SrSn₂Si₂ (strontium tin silicide) (#164) | PET-OMAD-S (machine-learned potential) | energy of formation: -0.16 eV per atom
Eu₂TiO₅ (europium titanium oxide) (#11) | DFT-r2SCAN | density: 6.39 g/cm³ | cohesive energy: 6.20 eV/atom
Li₂US₃ (lithium uranium sulfide) (#12) | DFT-HSE06 | theoretical least direct gap: 2.29 eV | density: 4.79 g/cm³
Fe₃Pt intermetallic (#225) | DFT-PBE | density: 11.49 g/cm³ | energy above competing phases: 46 meV/atom | cohesive energy: 5.14 eV/atom | states at Fermi level: 0.68 per eV per atom
Cd₃AsI₃ (#38) | DFT-r2SCAN | density: 4.94 g/cm³ | energy above competing phases: 6 meV/atom | cohesive energy: 1.95 eV/atom
LiBeAs (lithium beryllium arsenide) (#129) | DFT (LDA) | volume: 13.6 Å³ per atom [experiment: volume = 14.57 Å³/atom (diffraction)]
akimotoite (MgSiO₃) (#148), at 6 gigapascals | BLYP (remark: doubtful) | hole mass (harmonic mean over directions): 2.463 m_e
Li₃Tl₂ intermetallic (#139) | DFT-r2SCAN | energy of formation: -0.26 eV per atom
TiCoIrBe intermetallic (#216) | DFT-r2SCAN | lowest plasma frequency of any direction: 1.18 eV | highest plasma frequency of any direction: 1.18 eV | root-mean-square Fermi velocity: 3.05 10⁵ m/s | resistivity times mean free path: 119.1 10⁻¹⁶ Ω m² | resistivity times mean free path, along the best axis: 119.1 10⁻¹⁶ Ω m² | resistivity times mean free path, along the worst axis: 119.1 10⁻¹⁶ Ω m²
Ba₂CrTaO₆ (barium chromium tantalum oxide) (#225) | DFT-r2SCAN | volume: 13.1 Å³ per atom
KYS2 (R-3m) | DFT-PBEsol | shear modulus (Hill average): 30.25 GPa | Young's modulus (Hill average): 74.81 GPa | elastic constant C11: 97.19 GPa | elastic constant C12: 26.08 GPa | elastic constant C13: 26.00 GPa
BeHfN₂ (beryllium hafnium nitride) (#156) | DD-r2SCANH with spin-orbit coupling | theoretical band gap: 3.35 eV
AgVTeO5 (P21/c) | DFT-r2SCAN | volume: 13.9 Å³ per atom
CNCl (#59) | rev-vdW-DF2 | net moment: 0.00 μB per atom
AgNiF₃ (silver nickel fluoride) (#65), start: HSE06 | DFT (HSE06) | band gap of the HSE06 run from which G0W0 starts: 3.03 eV
Rh₃InSnSe₂ (rhodium indium tin selenide) (#166) | DFT-r2SCAN | density: 8.85 g/cm³ | energy above competing phases: 27 meV/atom | cohesive energy: 4.36 eV/atom | states at Fermi level: 0.20 per eV per atom